Simulation summary

Sc3Ir3Ge2Si (space group P-62m) was studied in r2SCAN meta-GGA, where its Sc-3d N(E_F) per eV per Sc atom equals 0.29, its Ir-5d N(E_F) per eV per Ir atom equals 0.25, its Ge-4s N(E_F) per eV per Ge atom equals 0.004, its Ge-4p N(E_F) per eV per Ge atom equals 0.097 and its Si-3p N(E_F) per eV per Si atom equals 0.21.
Co5SiB2 (3 1 0) (space group I4/mcm) was studied in r2SCAN meta-GGA, where its WF equals 4.76 eV.
C8H9NOS (space group P-1) was studied in r2SCAN+rVV10, where its single-crystal elastic constant C11 equals 17.4 GPa, its single-crystal elastic constant C12 equals 8.2 GPa, its single-crystal elastic constant C13 equals 6.7 GPa, its single-crystal elastic constant C22 equals 17.8 GPa, its single-crystal elastic constant C23 equals 11.4 GPa and its single-crystal elastic constant C33 equals 24.6 GPa.
Within r2SCAN meta-GGA, Zr6Co2Al (space group Immm) is found to have a nearest-neighbour bond length d(Zr–Co) of 2.53 Å and a nearest-neighbour bond length d(Zr–Al) of 2.84 Å.
Within HSE06 hybrid DFT, K2ZnPd2O6 (space group C2/m) is found to have a calculated energy band gap of 3.07 eV.
V2Cr3Si3 (space group Ibam) was studied in r2SCAN meta-GGA, where its EFG V_zz (V) equals -1.69 ×10²¹ V/m², its asymmetry parameter of the electric field gradient at V equals 0.58, its absolute value of the nuclear quadrupole coupling constant of vanadium equals 2.12 MHz and its highest zero-field quadrupole resonance frequency of the V nuclei equals 0.438 MHz.
Within r2SCAN meta-GGA, ScFe4Al (space group F-43m) is found to have an intraband plasma frequency of 3.94 eV, a v_F,rms of 2.67 ×10⁵ m/s, a ρ_0λ product of 10.5 ×10⁻¹⁶ Ω m² and a degree of transport spin polarisation of 34 %.
YHfCoAs2 (space group P6_3mc) was studied in r2SCAN meta-GGA, where its formation energy from the elements equals -1.19 eV/atom.
magnesium metavanadate (space group C2/c) was studied in r2SCAN + spin-orbit coupling, where its r2SCAN E_g w/ SOC equals 3.24 eV.
Cl 2p core electrons in Pm7AgCl12 (space group R-3) (reference: BiOCl, in space group 129) was studied in r2SCAN meta-GGA, where its E_B referred to the Fermi level equals 199.22 eV, its core-level shift (CLS) equals 3.72 eV, its core-level binding energy shift due to initial-state effects equals 3.86 eV and its final-state contribution to the CLS equals -0.14 eV.
BaCa4Au4 (space group P4_2/n) was studied in r2SCAN meta-GGA, where its EFG V_zz (Ba) equals 9.27 ×10²¹ V/m², its asymmetry parameter of the electric field gradient at Ba equals 0.00, its absolute value of the nuclear quadrupole coupling constant of barium equals 52.9 MHz, its highest zero-field quadrupole resonance frequency of the Ba nuclei equals 26.4 MHz, its EFG V_zz (Ca) equals -1.64 ×10²¹ V/m² and its asymmetry parameter of the electric field gradient at Ca equals 0.77.
Mg8In2Sb (space group C2/m) was studied in r2SCAN meta-GGA, where its Im ε_inter at ħω = 3 eV equals 7.7 and its Im ε_inter at ħω = 5 eV equals 1.7.
Within rVV10, BiIn3Se6 (space group Pm) is found to have a formation energy from the elements of -0.44 eV/atom.
La2LuSi2 (space group P4/mbm) was studied in r2SCAN meta-GGA, where its optical absorption per unit volume of a small spherical particle in water between 400 and 700 nm equals 16 μm²/μm³ and its optical absorption per unit volume of a small spherical particle in water between 700 and 1350 nm equals 4.8 μm²/μm³.
Tl6TeO6 (space group R-3) was studied in r2SCAN shifted to the HSE06 gap, where its calculated excess of the optical onset over the energy gap equals 0.14 eV, its photon energy hν at the 10 per micron onset of direct absorption equals 2.97 eV, its α at 589 nm (direct transitions only) equals 0.00 per μm and its maximum theoretical PV efficiency for a 0.5-micrometer-thick absorber (direct absorption only) equals 9.4 %.
C14H12Cl6Si2 (space group P-1) was studied in r2SCAN+rVV10, where its electron mass 4° off the [110] direction equals 2.0 m₀, its electron mass 4° off the [1−11] direction equals 2.5 m₀ and its electron mass 29° off the [10−1] direction equals 7.0 m₀.
Within r2SCAN meta-GGA, Sc2O2Se (space group Fddd) is found to have an electron band mass of 1.10 m₀.
cubic antiperovskite Mg3NSb (at 5 GPa) was studied in DFT (PBEsol), where its lowest zone-center optical phonon frequency (negative if imaginary) equals 168.6 cm-1 and its birefringence Δn (n_e − n_o) equals 0.000.
Within r2SCAN meta-GGA, the 193Ir Mössbauer spectrum of Y2Ir3Al (space group R-3m) is found to have an isomer shift (IS) at the Ir site relative to Ir metal of 0.70 mm/s.
Within r2SCAN shifted to the HSE06 gap, AcRhPuO6 (space group P312) is found to have a refractive index in the long-wavelength limit of 2.45, a high-frequency dielectric constant of 6.00, a n at 589 nm of 2.56, an optical anisotropy Δn in the long-wavelength limit of 0.382, a birefringence at a wavelength of 589 nm of 0.458 and a photon energy hν at the 1 per micron onset of direct absorption of 1.92 eV.
Within r2SCAN meta-GGA, Sr4CuAuAs2 (space group P4/mmm) (P4/mmm order with 67% unlike pairs) is found to have an energy per atom referenced to the P4/mmm-ordered phase with 100% unlike pairs of 79.58 meV/atom.
violet tungsten oxide (space group P2/m) was studied in revPBE, where its a equals 14.250 Å, its b equals 3.825 Å, its unit-cell edge length c equals 17.941 Å and its unit-cell angle β equals 110.67 deg. In the lab, it shows a = 18.334, b = 3.786, c = 14.044 Å (diffraction structure determination, on the paper's own axes).
the interface of β-AlIn0.25Ga0.75O3 with β-Al1.25In0.5Ga0.25O3, coherently strained to (−201)-oriented β-Ga2O3 was studied in a dielectric-dependent hybrid + spin-orbit coupling, where its conduction band lineup (β-Al1.25In0.5Ga0.25O3 measured from β-AlIn0.25Ga0.75O3) equals 0.016 eV, its calculated band gap of β-AlIn0.25Ga0.75O3 equals 5.746 eV and its calculated band gap of β-Al1.25In0.5Ga0.25O3 equals 5.586 eV.
Ag2Nb4O11 (space group R-3c) was studied in r2SCAN meta-GGA, where its average QTAIM charge of Ag equals 0.75 e, its average QTAIM charge of Nb equals 2.92 e and its average QTAIM charge of O equals -1.20 e.